Calculated properties

Q: What does DFT (r2SCAN) give for Zn2PdO3 [No. 10]?
A: The net moment is 0.0 μB per atom.

Task: estimate the r2SCAN+U result for CrZrF6 [P-1].
Answer: largest atomic moment 3.16 μB, magnetisation 0.00 T and lead of parallel spins over the best other order -1 meV per magnetic atom

Q: What does HSE06@PBE give for NaNCO [No. 160] (biaxially strained by +1.5% in the (0001) plane)?
A: The calculated band gap is 5.9 eV.

Task: estimate the r2SCAN+U result for Rb2MoF6 [No. 36].
Answer: volume 17 Å³ per atom

Task: estimate the DFT-PBEsol result for ScGaN2 [No. 156].
Answer: volume 13 Å³ per atom

Q: What does Tersoff (force field) give for diamond-cubic Ge [No. 227] (at p = 3 GPa)?
A: The volume is 22 Å³ per atom.
Measurements on Ge (Fd-3m) at ambient pressure find a volume of 22.64 Å³/atom (298 K, diffraction).

Q: What does PW91 give for Te5Se [No. 5]?
A: The calculated band gap is 0.3 eV.

Q: What does DFT (LDA) give for WCo2Ag [No. 123] (same cell size and shape as TaCo2Ag)?
A: The density of states within about 0.2 eV of the Fermi level is 1.328 states/eV per atom, the mean Fermi velocity is 2.157 10⁵ m/s and the largest spin moment on one atom is 0.000 μB.

Task: estimate the r2SCAN+U result for Li2Ni3O5 [No. 12] (remark: the magnetic order is undecided).
Answer: largest atomic moment 1.48 μB, magnetisation 0.55 T, size of the spin polarisation at Fermi level 100 % and lead of parallel spins over the best other order 1 meV per magnetic atom

Q: What does DFT-PBEsol give for Ir4Al3Ga [No. 229]?
A: The bulk modulus is 250 GPa.

Task: estimate the DFT-PBE result for B2 GdMg [Pm-3m].
Answer: net moment 3.8 μB per atom
Experiment gives it a net moment of 2.5 μB/atom (roughly, the net moment of a canted state, at a low temperature, by magnetisation measurements).

Q: What does DFT (r2SCAN) give for Nb2In7C [No. 160]?
A: The net moment is 0.0 μB per atom.

Q: What does r2SCAN+U give for KMnHP3O10 [P-1]?
A: The energy of formation is -2.3 eV per atom.

Q: What does DFT-PBEsol give for B3 AlAs (at p = 0.5 GPa) (remark: without LO-TO splitting)?
A: The top optical phonon is 356 cm⁻¹.
In the lab, AlAs (zinc blende, F-43m) at ambient pressure shows a highest zone-centre phonon of 363 cm⁻¹ (Raman).

Q: What does PBE give for Cu/Ru(0001), 160 °C, 100 Pa (remark: counted from water less hydrogen)?
A: The energy of adsorbed O is 0.66 eV.

Q: What does DFT (r2SCAN) give for B2 CoAl?
A: The volume is 11 Å³ per atom.